First-principles data

Q: What does PET-OMAD-S (machine-learned potential) give for CuAu-type LiBi?
A: The GH is 15.05 GPa, the modulus of elasticity (Hill average) is 39.86 GPa, the elastic stiffness coefficient c11 is 93.24 GPa, the elastic stiffness coefficient c12 is 13.47 GPa, the elastic stiffness coefficient c13 is 20.66 GPa and the elastic stiffness coefficient c33 is 52.97 GPa.

Task: estimate the GGA-PBEsol result for Cs2AgBiCl6 double perovskite (space group Fm-3m).
Answer: GH 10.08 GPa, modulus of elasticity (Hill average) 27.20 GPa, elastic stiffness coefficient c11 48.80 GPa, elastic stiffness coefficient c12 20.88 GPa and elastic stiffness coefficient c44 8.08 GPa
As measured, Cs2AgBiCl6 (Fm-3m) has a C11 of 42.8 GPa (single crystal, 293 K, Brillouin light scattering), a C12 of 21.2 GPa (single crystal, 293 K, Brillouin light scattering) and a C44 of 8.6 GPa (give or take 1, at 293 K, by Brillouin light scattering, on a single crystal).

Q: What does PET-OMAD-S (machine-learned potential) give for BaAlSiH (space group P3m1, No. 156)?
A: The GH is 36.91 GPa, the modulus of elasticity (Hill average) is 88.61 GPa, the elastic stiffness coefficient c11 is 120.2 GPa, the elastic stiffness coefficient c12 is 33.33 GPa, the elastic stiffness coefficient c13 is 25.48 GPa and the elastic stiffness coefficient c33 is 60.78 GPa.

Q: What does PET-OMAD-S (machine-learned potential) give for indium aluminum phosphide (In3AlP4) (space group P3m1, No. 156)?
A: The GH is 31.99 GPa, the modulus of elasticity (Hill average) is 83.12 GPa, the elastic stiffness coefficient c11 is 113.9 GPa, the elastic stiffness coefficient c12 is 51.27 GPa, the elastic stiffness coefficient c13 is 39.54 GPa and the elastic stiffness coefficient c33 is 132.9 GPa.

Q: What does SevenNet-l3i5 (machine-learned potential) give for SnSiO4 (space group C2221, No. 20)?
A: The GH is 15.96 GPa, the modulus of elasticity (Hill average) is 29.41 GPa, the frequency of the highest optical mode at Γ in the computed cell is 997.0 1/cm, the Voigt-Reuss-Hill Poisson ratio ν_VRH is -0.079, the aggregate compressional wave velocity VP is 2.987 km s⁻¹ and the vt (polycrystal) is 2.188 km s⁻¹.

Task: estimate the GGA-PBEsol result for KTaO3 (space group Pm-3m).
Answer: GH 129.0 GPa, modulus of elasticity (Hill average) 319.6 GPa, elastic stiffness coefficient c11 455.7 GPa, elastic stiffness coefficient c12 78.10 GPa and elastic stiffness coefficient c44 99.50 GPa
In experiments on it, the shear modulus is 124 GPa, the Young's modulus is 316 GPa, the C11 is 431 GPa (cubic, single crystal, 298 K), the C12 is 102.7 GPa (cubic perovskite, single crystal, Brillouin scattering) and the C44 is 107.1 GPa.

Q: What does PET-MAD-S 1.6 (machine-learned potential) give for zirconium tungsten titanium carbide (ZrWTi2C4) (space group I-4m2, No. 119)?
A: The GH is 167.4 GPa, the modulus of elasticity (Hill average) is 409.8 GPa, the elastic stiffness coefficient c11 is 557.8 GPa, the elastic stiffness coefficient c12 is 97.98 GPa, the elastic stiffness coefficient c13 is 87.37 GPa and the elastic stiffness coefficient c33 is 564.3 GPa.

Task: estimate the PET-OMat-S (machine-learned potential) result for LiBPbO4 (space group I-4, No. 82).
Answer: GH 33.82 GPa, modulus of elasticity (Hill average) 87.49 GPa, elastic stiffness coefficient c11 124.7 GPa, elastic stiffness coefficient c12 45.27 GPa, elastic stiffness coefficient c13 53.71 GPa and elastic stiffness coefficient c33 86.92 GPa

Task: estimate the PET-OMAD-S (machine-learned potential) result for calcium nickel germanide (CaNi2Ge2) (space group I4/mmm, No. 139).
Answer: GH 37.51 GPa, modulus of elasticity (Hill average) 99.24 GPa, elastic stiffness coefficient c11 161.4 GPa, elastic stiffness coefficient c12 35.15 GPa, elastic stiffness coefficient c13 76.90 GPa and elastic stiffness coefficient c33 142.7 GPa

Task: estimate the PET-OMAD-S (machine-learned potential) result for Al2NP (space group R-3m, No. 166).
Answer: GH 53.87 GPa, modulus of elasticity (Hill average) 145.1 GPa, elastic stiffness coefficient c11 206.0 GPa, elastic stiffness coefficient c12 159.6 GPa, elastic stiffness coefficient c13 89.34 GPa and elastic stiffness coefficient c33 336.1 GPa

Q: What does PET-OMAD-S (machine-learned potential) give for intermetallic RhIrAl2 (space group P4/mmm, No. 123)?
A: The GH is 107.1 GPa, the modulus of elasticity (Hill average) is 274.3 GPa, the elastic stiffness coefficient c11 is 328.8 GPa, the elastic stiffness coefficient c12 is 148.5 GPa, the elastic stiffness coefficient c13 is 150.2 GPa and the elastic stiffness coefficient c33 is 320.4 GPa.

Q: What does PET-OMAD-S (machine-learned potential) give for Ba3SrS4 (space group Pm-3m)?
A: The GH is 25.74 GPa, the modulus of elasticity (Hill average) is 64.83 GPa, the frequency of the highest optical mode at Γ in the computed cell is 187.1 1/cm, the energy of mixing ΔE_mix (reference states: BaS and SrS, both in space group Fm-3m) is 23.70 meV atom⁻¹, the Voigt-Reuss-Hill Poisson ratio ν_VRH is 0.260 and the aggregate compressional wave velocity VP is 4.323 km s⁻¹.

Q: What does SevenNet-l3i5 (machine-learned potential) give for copper mercury tin selenide (Cu2HgSnSe4) (space group I-4, No. 82)?
A: The GH is 16.00 GPa, the modulus of elasticity (Hill average) is 43.63 GPa, the elastic stiffness coefficient c11 is 66.68 GPa, the elastic stiffness coefficient c12 is 46.74 GPa, the elastic stiffness coefficient c13 is 46.61 GPa and the elastic stiffness coefficient c33 is 65.75 GPa.

Q: What does PET-OMAD-S (machine-learned potential) give for tantalum molybdenum boride (TaMo2B6) (space group R-3m, No. 166)?
A: The GH is 173.1 GPa, the modulus of elasticity (Hill average) is 432.3 GPa, the frequency of the highest optical mode at Γ in the computed cell is 862.6 1/cm, the Voigt-Reuss-Hill Poisson ratio ν_VRH is 0.249, the aggregate compressional wave velocity VP is 7.497 km s⁻¹ and the vt (polycrystal) is 4.335 km s⁻¹.

Q: What does GGA-PBEsol give for NaCl-type potassium iodide?
A: The GH is 6.08 GPa, the modulus of elasticity (Hill average) is 15.63 GPa, the elastic stiffness coefficient c11 is 29.61 GPa, the elastic stiffness coefficient c12 is 3.45 GPa, the elastic stiffness coefficient c44 is 3.43 GPa and the Voigt-Reuss-Hill Poisson ratio ν_VRH is 0.286.
In the lab, it shows a shear modulus of 5.96 GPa, a Young's modulus of 14 GPa, a C11 of 27.6 GPa (NaCl structure, single crystal, 298 K, adiabatic, ultrasonic), a C12 of 4.3 GPa (cubic, single crystal, 298 K), a C44 of 3.7 GPa (rocksalt) and a Poisson's ratio of 0.3.

Task: estimate the GGA-PBEsol result for rhombohedral germanium(II) telluride (-2% isotropic strain within the (0001) plane).
Answer: GH 34.34 GPa, modulus of elasticity (Hill average) 82.34 GPa, elastic stiffness coefficient c11 107.0 GPa, elastic stiffness coefficient c12 19.36 GPa, elastic stiffness coefficient c13 28.84 GPa and elastic stiffness coefficient c33 55.94 GPa
In the lab, unstrained GeTe (R3m) shows a shear modulus of 20 GPa (resonant ultrasound spectroscopy at room temperature) and a Young's modulus of 50.9 GPa (resonant ultrasound spectroscopy at room temperature).